Simulation summary

crystal; symmetry; case; functional; remark; formation energy [eV/atom]; measured
Ta6PdPt; Pm-3, no. 200; -; OFR2; -; -0.3; -
Pd4Ga3Ge; R3, no. 146; -; r2SCAN; -; -0.6; -
SmFeO3; R3c, no. 161; -; r2SCAN+U; -; -2.8; SmFeO3 (Pnma): formation enthalpy -1367 kJ/mol (compiled experimental thermochemistry)
LaBiPdS5; P21/c, no. 14; -; r2SCAN+rVV10; -; -0.9; -
LaPbO2Br; I4mm, no. 107; -; PBEsol+D3; doubtful: it includes the strain energy of another functional's geometry; -2.4; -
HfPt2Si2; I4/mmm, no. 139; -; LDA; -; -0.8; -
AuNi7; Fm-3m, no. 225; -; r2SCAN; -; 0.1; -
Ti4GeSi7; P4mm; -; rev-vdW-DF2; -; -0.3; -
MgNb2O6; Pbcn, no. 60; -; HSE06; -; -2.8; formation enthalpy -2576 kJ/mol (powder, DSC heat of reaction of MgO with Nb2O5)
Zr2CuZn; P4/mmm, no. 123; -; SevenNet-0 (machine-learned potential); doubtful: it relaxed to a cell whose proportions differ from the given one's by over 8%; -0.2; -
Ca2Cu2BiSb; P-4m2, no. 115; 1:1 superlattice; PBEsol; -; -0.6; -
Cu2AuSiSe4; I-42m, no. 121; -; r2SCAN; -; -0.3; -
TiIr2Be; Fm-3m, no. 225; -; r2SCAN; -; -0.9; -
MgSc2Se3; Immm, no. 71; -; r2SCAN; -; -1.6; -
BiAuTe; P3m1; -; r2SCAN+rVV10; -; -0.1; -
Cu4Ge; P4/nbm, no. 125; -; PBEsol+SOC; doubtful: it relaxed to a cell whose proportions differ from the given one's by over 8%; 0.1; -
Ba3Au4; Immm; -; LDA; doubtful: it includes the strain energy of another functional's geometry; -0.6; -
Tc5Si3; I4/mcm, no. 140; -; r2SCAN; -; -0.4; -
Fr2NaH3; I4/mmm; -; LDA+SOC; -; -0.2; -
CuInGe; F-43m; -; PET-OMAD-S (machine-learned potential); -; 0.2; -
B33 ZrPd; -; -; HSE06+D3; -; -0.8; ZrPd (Cm): formation enthalpy -122.6 kJ/mol (high-temperature mixing calorimetry at 1400 K)
SrCa2S3; P-3m1; -; PBEsol; -; -2.2; -
LiCa2Rh3; R-3m, no. 166; -; r2SCAN; -; -0.4; -
CdGaBiSe; R3m; -; HSE06; doubtful: it includes the strain energy of another functional's geometry; -0.4; -
Sc2Al3; P4/m; -; PET-MAD-S 1.6 (machine-learned potential); -; -0.5; -
NbMoW4CN5; Pm, no. 6; -; PET-MAD-S 1.6 (machine-learned potential); -; -0.4; -
Pb2FeNbO6; Fm-3m, no. 225; -; r2SCAN; not the ground state; -2.0; -
Zr4MoPt; F-43m, no. 216; -; r2SCAN; -; -0.4; -
Th3Pd2Ge4; C2/m; -; r2SCAN; -; -0.9; -
Ti2AlC; R3m, no. 160; -; r2SCAN; -; -0.8; -
gamma-CuI; F-43m; -; optB86b-vdW; -; -0.1; formation enthalpy -67.8 kJ/mol (298.15 K)
HfTe6Cl6; Pbcm, no. 57; -; r2SCAN+rVV10; -; -1.0; -